Calculations on trigonal Cs2Pu(PO4)2 (space group P-3m1) with r2SCAN+U yield an energy above hull of 0.0 meV/atom and a density of 4.40 g/cm³.

With r²SCAN, we obtain for Na6ZnCl8 (space group Fm-3m) an energy above hull of 16 meV/atom, a cohesive energy of 3.17 eV/atom and a density of 2.35 g/cm³.

Calculations on tetragonal NiPdTeO6 (space group P4_2nm) with r2SCAN+U yield an energy above hull of 0.0 meV/atom, a density of 6.69 g/cm³ and a formation energy with spin-orbit coupling of -1.005 eV/atom.

With r²SCAN, we obtain for monoclinic actinium silver indium fluoride (AcAg2InF8) (space group P2/m) an energy above hull of 86 meV/atom, a cohesive energy of 4.34 eV/atom, a density of 6.40 g/cm³ and a formation energy with spin-orbit coupling of -2.774 eV/atom.

When Rh2S3 (Pbcn) is measured, the cohesive energy is 4.61 eV per atom and the density is 6.4 g/cm³ (298 K). With r²SCAN, we obtain for rhombohedral rhodium sulfide (Rh2S3) (space group R-3) an energy above hull of 72 meV/atom, a cohesive energy of 4.50 eV/atom and a density of 5.77 g/cm³.

Calculations on Li4AsF (space group Cmc21) with r²SCAN yield an energy above hull of 55 meV/atom, a cohesive energy of 3.23 eV/atom and a density of 2.57 g/cm³.

Calculations on triclinic C16H13NO6W (space group P-1) with r2SCAN+rVV10 yield an energy above hull of 375 meV/atom, a cohesive energy of 5.19 eV/atom, a density of 2.13 g/cm³ and a formation energy with spin-orbit coupling of -0.219 eV/atom.

With r²SCAN, we obtain for monoclinic cesium thallium mercury fluoride (CsTlHg2F8) (space group P2/m) an energy above hull of 62 meV/atom, a cohesive energy of 2.84 eV/atom, a density of 6.74 g/cm³ and a formation energy with spin-orbit coupling of -1.932 eV/atom.

Calculations on triclinic C7H4O2ClF (space group P-1) with r2SCAN+rVV10 yield an energy above hull of 231 meV/atom, a cohesive energy of 5.20 eV/atom and a density of 1.84 g/cm³.

Calculations on monoclinic C6H5AgN2O2S (space group P2_1/c) with r2SCAN+rVV10 yield an energy above hull of 277 meV/atom, a cohesive energy of 4.85 eV/atom and a density of 2.66 g/cm³.

With r2SCAN+rVV10, we obtain for monoclinic silver gold bromide (AgAuBr4) (space group C2/c) an energy above hull of 0.0 meV/atom, a cohesive energy of 2.44 eV/atom, a density of 6.24 g/cm³ and a formation energy with spin-orbit coupling of -0.292 eV/atom.

With r2SCAN+rVV10, we obtain for AlGeS (space group R-3m) an energy above hull of 66 meV/atom, a cohesive energy of 4.29 eV/atom and a density of 3.29 g/cm³.

With r²SCAN, we obtain for KCOF3 (space group P21/c) an energy above hull of 7 meV/atom, a cohesive energy of 4.47 eV/atom and a density of 2.51 g/cm³.

With r2SCAN+U, we obtain for tetragonal cerium thorium oxide (Ce4ThO9) (space group I-4) (remark: One compound that might be among its lowest competing phases, Ce16O27 (from the Materials Project, space group P1, with 86 atoms in its primitive cell), went uncalculated, so the energy above the hull may be too low) an energy above hull of 26 meV/atom.

With r²SCAN, we obtain for tetragonal niobium cobalt antimonide (Nb4Co5Sb5) (space group I-4) an energy above hull of 0.0 meV/atom, a cohesive energy of 4.80 eV/atom, a density of 8.32 g/cm³ and a formation energy with spin-orbit coupling of -0.364 eV/atom.

Calculations on rhombohedral cesium sodium uranium sulfide (Cs3NaU3S8) (space group R-3m) with r2SCAN+rVV10 yield an energy above hull of 19 meV/atom, a cohesive energy of 4.80 eV/atom, a density of 5.02 g/cm³ and a formation energy with spin-orbit coupling of -1.725 eV/atom.

With r2SCAN+rVV10, we obtain for triclinic C16H8Cl2Cu2N4O2 (space group P-1) an energy above hull of 234 meV/atom, a cohesive energy of 5.37 eV/atom and a density of 2.32 g/cm³.

With r2SCAN+rVV10, we obtain for triclinic C6H15Cu6NS5 (space group P-1) an energy above hull of 142 meV/atom, a cohesive energy of 3.94 eV/atom and a density of 2.84 g/cm³.

Calculations on orthorhombic CaC2O4 (space group Pmna) with r²SCAN yield an energy above hull of 70 meV/atom, a cohesive energy of 6.06 eV/atom and a density of 1.95 g/cm³.

Calculations on orthorhombic K3Co2Cl2F5 (space group Imm2) with r2SCAN+U yield an energy above hull of 8 meV/atom and a density of 3.30 g/cm³.

Calculations on monoclinic RbGd(SO4)2 (space group P2/c) with r²SCAN yield an energy above hull of 0.0 meV/atom, a cohesive energy of 5.03 eV/atom and a density of 4.06 g/cm³.

With r²SCAN, we obtain for monoclinic lanthanum technetium oxide (La3Tc2O10) (space group C2/m) an energy above hull of 3 meV/atom, a cohesive energy of 6.26 eV/atom and a density of 6.46 g/cm³.

Calculations on trigonal barium strontium oxide (Ba2SrO3) (space group P-3m1) with r²SCAN yield an energy above hull of 21 meV/atom, a cohesive energy of 5.21 eV/atom and a density of 5.72 g/cm³.

With r2SCAN+rVV10, we obtain for C14H9Cl2NO5 (space group P-1) an energy above hull of 394 meV/atom, a cohesive energy of 5.06 eV/atom and a density of 1.66 g/cm³.